{"compound": "CClF3", "space_group": "Cmc21", "method": "r²SCAN+rVV10", "mean Bader atomic volume of carbon [Å³]": 2.7, "mean Bader atomic volume of chlorine [Å³]": 28.8, "mean Bader atomic volume of fluorine [Å³]": 14.8}
{"compound": "CuInTiTe3", "space_group": "P21/m", "method": "r²SCAN+rVV10", "E_f [eV atom⁻¹]": -0.49}
{"compound": "YMgInAl", "space_group": "Pmmm", "method": "r2SCAN", "aluminum 3p occupation number per atom": 2.4, "band center ε_3p − EF of occupied Al states [eV]": -2.34}
{"compound": "Y3ONS2", "space_group": "C2/m", "system": "O on S's site, site 4i at 0.22 0 0.15", "method": "r²SCAN with HSE06 band edges", "charge-state transition level (+1/0) referenced to the VBM [eV]": 0.24, "charge-state transition level (+1/0) under the CBM [eV]": 2.99}
{"compound": "BeSiP2", "space_group": "I-42d", "system": "interstitial silicon (Si_i)", "method": "HSE06", "charge-state transition level (+2/0) referenced to the VBM [eV]": 1.21, "charge-state transition level (+2/0) under the CBM [eV]": 0.66, "charge-state transition level (0/−2) referenced to the VBM [eV]": 1.75, "charge-state transition level (0/−2) under the CBM [eV]": 0.13}
{"compound": "La2ZnSnBi3", "space_group": "P-4m2", "method": "r²SCAN+rVV10", "bulk modulus K [GPa]": 56}
{"compound": "Al2C", "space_group": "P63/mmc", "method": "r2SCAN", "distance to the convex hull [meV/atom]": 101, "cohesive energy of the solid [eV atom⁻¹]": 5.00, "mass density [g/cm³]": 2.78}
{"compound": "AlB2-type HfB2", "space_group": "P6/mmm", "method": "PBEsol", "atomic volume [Å3/atom]": 9.7, "experiment": "volume = 9.90 Å³/atom (diffraction)"}
{"compound": "RuSn2", "space_group": "I4/mcm", "system": "substitutional tungsten impurity at the tin site (W_Sn), 25% W doping", "method": "r2SCAN", "unit cell dimension a [Å]": 6.229, "c-axis lattice parameter [Å]": 5.784, "avg. dopant–NN distance (15 neighbors) [Å]": 3.192, "change in cell volume per atom [%]": -4.480}
{"compound": "Y2CoSi3", "space_group": "P6/mmm", "method": "r2SCAN", "plasma frequency [eV]": 3.19, "r.m.s. Fermi speed [×10⁵ m/s]": 3.93, "product of resistivity and mean free path [×10⁻¹⁶ Ω m²]": 20.2, "minimum unscreened plasma frequency [eV]": 3.01, "max. plasma freq. [eV]": 3.52, "electrical resistivity times electron mean free path (ρ·λ) for transport along the best axis [×10⁻¹⁶ Ω m²]": 15.7}
{"compound": "Ba3Zn2In3", "space_group": "C2/m", "method": "r2SCAN", "absorption cross section per unit volume of a small sphere in water from 400 to 700 nm [μm²/μm³]": 25, "absorption cross section per unit volume of a small sphere in water from 700 to 1350 nm [μm²/μm³]": 6.1}
{"compound": "Sc12Ni6Bi", "space_group": "Im-3", "method": "r2SCAN", "calculated E_gap [eV]": 0.00}
{"compound": "TlScSe2", "space_group": "P63/mmc", "method": "r²SCAN+rVV10", "electric field gradient Vzz at Se [×10²¹ V/m²]": 2.82, "electric field gradient asymmetry η at the selenium nucleus": 0.00}
{"compound": "Ba7Al(BO3)6", "space_group": "R-3", "method": "r2SCAN", "C11 [GPa]": 98.2, "C12 [GPa]": 40.2, "C13 [GPa]": 57.2, "C33 [GPa]": 131, "C44 [GPa]": 25.3, "C14 [GPa]": -0.3}
{"compound": "PdVS2", "space_group": "R3m", "method": "r2SCAN", "absorption cross section per unit volume of a small sphere in water from 400 to 700 nm [μm²/μm³]": 11, "absorption cross section per unit volume of a small sphere in water from 700 to 1350 nm [μm²/μm³]": 4.1}
{"compound": "Sc2TeS2", "space_group": "Immm", "system": "(103) surface", "method": "r²SCAN+rVV10", "surface energy [J m-2]": 0.63}